Calculated properties

Experiment gives AgCd (Pm-3m) at ambient pressure a volume of 18.46 Å³/atom (diffraction). Within r2SCAN meta-GGA, cubic AgCd in Pm-3m (at 6 GPa) is found to have a volume per atom of 18 A^3/atom.

Within GGA-PBEsol, cubic La<sub>4</sub>AsP<sub>3</sub> in Pm-3m is found to have an E<sub>form</sub> of -1.6 eV atom⁻¹.